Computed values

In experiments on SnCaN2 (R-3m), the band gap is 2.3 eV (UV-vis diffuse reflectance). When SnCaN2 (space group R-3m) is calculated with r2SCAN, the calculated minimum direct band gap is 2.13 eV.

Measurements on Pd (Fm-3m) find a volume of 14.75 Å³/atom (diffraction). We ran PBEsol on Pd and found that its average volume per atom is 15 A^3/atom.

When cubic antiperovskite AlLa3N (on the lattice of La3InN) is calculated with PBEsol, the mean density of states in a window of roughly ±0.2 eV centred on EF is 0.531 states/eV per atom, the GH is 43.22 GPa, the Young's modulus (Voigt–Reuss–Hill average) is 106.4 GPa, the single-crystal elastic constant C11 is 134.6 GPa, the single-crystal elastic constant C12 is 31.44 GPa and the single-crystal elastic constant C44 is 38.41 GPa.

When RbSnICl2 (space group Pnma) is calculated with r2SCAN+rVV10, the E_form is -1.4 eV atom⁻¹.

When HgMg4O5 (space group R-3m) is calculated with r2SCAN, the calculated energy band gap is 2.0 eV.

When OsNb2 (space group I4/mmm) is calculated with r2SCAN, the incompressibility is 247 GPa.

We ran r2SCAN on KFeZr2Se5 (space group P21/m) and found that its ρ is 4.64 g/cm3 and its E_coh is 4.59 eV atom⁻¹.

When Cu4Mg4Sm3La13 (space group R3m) is calculated with r2SCAN, the ρ is 5.80 g/cm3 and the electronic DOS g(EF) is 1.14 per eV per atom.